Simulation summary

We ran vdW-DF2 on phosphorus(III) oxide in P2_1/m, No. 11 and found that its calculated electronic band gap is 3.67 eV.
When Sc2VPO8 in I-4m2 (1 + 1 superlattice) is calculated with vdW-DF-cx, the calculated electronic band gap is 2.88 eV. In experiments on ScV0.5P0.5O4 (alloy, I41/amd), the band gap is 3.46 eV (295 K, diffuse reflectance).
When KTlPb2Br6 in R3, No. 146 is calculated with GGA-PBEsol, the calculated electronic band gap is 2.37 eV.
When K4MgP14 in P1, No. 1 is calculated with HSE, the calculated electronic band gap is 3.04 eV.
When LiSbBr6 in C2/m is calculated with HSE, the calculated electronic band gap is 1.54 eV.
When Y2Pt5Ga4 in Fmmm, No. 69 is calculated with r²SCAN, the calculated electronic band gap is 0.00 eV.
We ran MGGAC on MnPdNiGa in I-4m2 and found that its calculated electronic band gap is 0.00 eV.
We ran HSE on SrMgSi2P4 in I-4, No. 82 and found that its calculated electronic band gap is 1.80 eV.
When beryllium dihydride in I-42d, No. 122 (-3.6% uniaxial strain along [100]) is calculated with QSGW, the calculated electronic band gap is 8.16 eV.
When HfNb2O7 in Pa-3, No. 205 (on the lattice of HfV2O7) is calculated with HSE, the calculated electronic band gap is 5.52 eV.
We ran HSE06+D3(BJ) on TiSnS3Se in Pm, No. 6 (at 4 GPa) and found that its calculated electronic band gap is 0.00 eV.
When Zn12ScZrTi4O7N11 in Pc, No. 7 is calculated with HSE, the calculated electronic band gap is 2.98 eV.
We ran HSE on PbMn4Se2Te3 in I-4m2, No. 119 (on the lattice of PbCd4Se2Te3) and found that its calculated electronic band gap is 1.56 eV.
When Eu2Co2GeC in Immm, No. 71 is calculated with HSE, the calculated electronic band gap is 0.00 eV.
When C9H7NO2 in P2_1, No. 4 is calculated with HSE, the calculated electronic band gap is 3.67 eV.
When Ta3Mo5 in Fmmm, No. 69 (on the lattice of W3Mo5) is calculated with HSE, the calculated electronic band gap is 0.00 eV.